Simulation summary

Ir5Mo (Cmmm) by r2SCAN meta-GGA -> molybdenum 4d density of states at the Fermi energy per eV per molybdenum atom 0.72, iridium 5d density of states at the Fermi energy per eV per iridium atom 0.59
CsBO2 (R-3c) by r2SCAN + SOC -> spin-splitting energy ΔE (VB) 0.00 meV, valence-band spin-splitting coefficient α 0.00 eV Å, spin-orbit-induced spin splitting in the conduction band 0.00 meV, SOC-induced spin-splitting parameter α (conduction band) 0.00 eV Å
AuF2 (Cmce), Cu substituting for Au, 1 in 8 by r2SCAN meta-GGA -> DOS near E_F (about ±0.4 eV) 0.058 states/eV per atom, total magnetization of the cell 0.000 μB, largest single-site spin moment (m_max) 0.672 μB
FrCl (Fm-3m) by r2SCAN+rVV10 -> electron effective mass m_n* (density of states) 0.36 m0, conduction-band effective DOS at 300 K 5.4e+18 per cm³, energy separation between the two lowest conduction bands 2.50 eV, hole effective mass 1.7 m0, DOS effective mass m*_DOS (holes) 7.4 m0, valence band effective density of states N_v at 300 K 5e+20 per cm³
Al9Co3Y2(0 0 1) surface (Cmcm), terminated by 2 Al, with Al beneath by r2SCAN meta-GGA -> vacuum work function 4.5 eV
BaBr4 (P-1) by r2SCAN + SOC -> spin-splitting energy ΔE (VB) 0.00 meV, valence-band spin-splitting coefficient α 0.00 eV Å, spin-orbit-induced spin splitting in the conduction band 0.00 meV, SOC-induced spin-splitting parameter α (conduction band) 0.00 eV Å
ScNa2KI6 (R3) by r2SCAN+rVV10 -> first-neighbor distance r(Sc–I) 2.90 Å, first-neighbor distance r(Na–I) 3.10 Å, first-neighbor distance r(K–I) 3.37 Å
AlZr3N (Cmcm) by r2SCAN meta-GGA -> atomic volume 17 Å3/atom
VO2Te (C2/m) by r2SCAN+U -> resistivity–mean free path product along the worst axis 79.8 ×10⁻¹⁶ Ω m², spin polarisation of the current -27 %
C6H10Cl2N2O (P-1) by r2SCAN+rVV10 -> elastic tensor component C24 1.5 GPa, elastic tensor component C25 0.3 GPa, elastic tensor component C26 -4.0 GPa, elastic tensor component C34 1.5 GPa, elastic tensor component C35 -8.1 GPa, elastic tensor component C36 -2.1 GPa
Cr4Ge3 (C2/m) by r2SCAN meta-GGA -> maximum local magnetic moment 3.44 μB, magnetic polarization J 0.00 T, magnitude of the spin polarisation P at the Fermi energy 0.00 %, energy of the lowest non-ferromagnetic order relative to the ferromagnetic state -401.3 meV per magnetic atom
In2PBi (I-42d) by r2SCAN meta-GGA -> ΔE_f -0.2 eV/atom
ZnBi2F12 (P-1) by r2SCAN and r2SCAN+rVV10 -> low-frequency dielectric constant 6
MgPd5P4 (P21/c) by r2SCAN+rVV10 -> crystal density 7.16 g/cm³, energy above the convex hull of competing phases 89 meV atom⁻¹, atomization energy per atom 4.31 eV/atom, electronic density of states at the Fermi level N(E_F) 0.33 per eV per atom
YMnInSe3 (P21/m) by r2SCAN meta-GGA -> Curie–Weiss temperature -977 K
Au5Ba (P6/mmm) by r2SCAN meta-GGA -> atomic volume 22 Å3/atom [measured: volume 21.23 Å³/atom (diffraction)]
FeZn2LiTe4 (I-42m) by r2SCAN+rVV10 -> magnetization M 0.0 μB per atom
Sc3Ge4 (Cmcm) by MACE-MPA-0 (machine-learned potential) (remark: without LO-TO splitting) -> highest optical phonon frequency at Γ 265 1/cm
AlGaAgRu (F-43m) by DFT-LDA -> atomic volume 14 Å3/atom
CsAs2Se3 (Pnma), chlorine-for-selenium substitution (Cl_Se), Wyckoff site 4c, atomic coordinates 0.09, 0.25, 0.59 by r2SCAN+rVV10 with HSE06 band edges -> (0/+) thermodynamic transition level above the valence band edge 1.16 eV, (0/+) thermodynamic transition level below the conduction band edge 0.91 eV, (-/0) thermodynamic transition level above the valence band edge 1.28 eV, (-/0) thermodynamic transition level below the conduction band edge 0.80 eV
CuYSe2 (C2/m) by SCAN -> directionally averaged hole effective mass (harmonic mean) 0.482 m0
NbS2 (P63/mmc), [11-20] axis strained by -3%, remaining dimensions unchanged by rev-vdW-DF2 -> computed energy gap 0.0 eV [measured: unstrained NbS2 (2H, P63/mmc): band gap 0 eV (a metal, no gap)]
Zn4Pb2SSe5 (Cm), in the Cd2Zn4SSe5 lattice by r2SCAN meta-GGA -> computed energy gap 1.3 eV
Au2V2Nb (I4/mmm) by r2SCAN meta-GGA -> magnitude of the spin contribution to the vanadium magnetic moment in the presence of SOC 1.83 μB
Ti3HfC2As2(11-20) surface (P3m1), 6.4 Å thin film by r2SCAN meta-GGA -> DOS near E_F (about ±0.2 eV) 0.594 states/eV per atom
AuYCsTe3 (Cmcm) by r2SCAN+rVV10 -> ε′(633 nm) 5.2, imaginary permittivity ε″ at 633 nm 1.4
MgTe2O5 (Pbcn), at a temperature of 300 K by r2SCAN meta-GGA -> lattice thermal conductivity (k_L) 2.6 W/(m·K), k_L (no isotope scattering) 2.6 W/(m·K), polycrystalline lattice thermal conductivity (100 nm grain size) 2.0 W/(m·K), thermal diffusivity due to phonons 1.2 mm²/s, isochoric heat capacity Cv 2.22 MJ/(m³ K), mode-heat-capacity-weighted average anharmonic linewidth as a percentage of frequency 2.8
AuTlI6 (P-1) by r2SCAN + SOC -> spin-splitting energy ΔE (VB) 0.00 meV, valence-band spin-splitting coefficient α 0.00 eV Å, spin-orbit-induced spin splitting in the conduction band 0.00 meV, SOC-induced spin-splitting parameter α (conduction band) 0.00 eV Å
Ge3N4(11-20) surface (P31c), terminated by a half layer of N, with Ge beneath, from the bulk band edges by r2SCAN meta-GGA -> valence band maximum below the vacuum level 7.6 eV
TiMgYS4 (Imma) by r2SCAN meta-GGA -> magnetization M 0.0 μB per atom
C12H24Br2FeN24O6(1 -1 0) surface (P-1), terminated by H (out of 3 H), with BrO, 2 H (out of 3 H) and H beneath, from the bulk band edges by r2SCAN+rVV10 -> conduction band minimum below the vacuum level 4.3 eV
V2PaFeO6 (P1) by r2SCAN+U -> E above hull 132 meV atom⁻¹, crystal density 6.86 g/cm³, formation enthalpy with spin-orbit coupling -2.695 eV/atom